Crystal & Symmetry & measured & Theory & Remark & Formation energy [eV/atom] \\
\hline
Ir$_{2}$TlP$_{2}$ & #139 & - & r2SCAN+rVV10 & - & -0.40 \\
Li3BiO4 & P2/c & - & PBE & - & -1.53 \\
LiBeBr$_{3}$ & #20 & - & r2SCAN+rVV10 & - & -1.36 \\
WMo$_{4}$N$_{3}$ & #187 & - & r²SCAN & - & -0.37 \\
LiZn2Al & P-6m2 & - & r²SCAN & - & -0.04 \\
CsLuO$_{2}$ & #155 & - & r²SCAN & - & -2.84 \\
TiSi$_{2}$ & #140 & TiSi2 (Fddd): formation enthalpy -170 kJ/mol (by high-temperature calorimetry) & PBEsol & - & -0.11 \\
LaCoSi$_{3}$O$_{9}$ & #188 & - & r²SCAN & - & -2.80 \\
ordered BaCd$_{0.5}$Zn$_{0.5}$OS & #119 & - & r²SCAN & - & -1.90 \\
Ca$_{2}$Sc$_{3}$Ge$_{2}$Si$_{2}$ & #14 & - & PBE & - & -0.73 \\
Nb$_{4}$Ru$_{2}$CN & #164 & - & r²SCAN & - & -0.52 \\
TlCuO$_{3}$ & #161 & - & r²SCAN & - & -0.65 \\
Li4Ti3O8 & P2 & - & r²SCAN & - & -2.94 \\
Cu$_{3}$Al$_{2}$InO$_{6}$ & #12 & - & revPBE+D3 & doubtful: it includes the strain energy of another functional's geometry & -1.66 \\
Cu2PdF6 & P21 & - & r²SCAN & - & -1.67 \\
CaZn$_{2}$O$_{3}$ & #139 & - & r²SCAN & - & -2.05 \\
Cu$_{2}$Ge$_{2}$SiAs$_{4}$ & #119 & - & r²SCAN & - & -0.02 \\
MnRhAs & #129 & - & r²SCAN & - & -0.47 \\
Ca$_{4}$SiSBr$_{2}$ & #74 & - & r2SCAN+rVV10 & - & -1.65 \\
LuBi$_{3}$O$_{4}$Se$_{2}$ & #8 & - & r2SCAN+rVV10 & - & -1.71 \\
Na$_{3}$BiTe$_{4}$ & #217 & - & r2SCAN+rVV10 & - & -0.58 \\
Fe$_{2}$NiGa & #131 & - & PBE & - & -0.17 \\
CrB-type CaSi & Cmcm & formation enthalpy -99.21 kJ/mol (powder, 298 K, Knudsen effusion mass spectrometry and microbalance) & PBEsol & - & -0.58 \\
Cu$_{3}$AlIn$_{2}$O$_{6}$ & #12 & - & PBEsol & - & -1.48 \\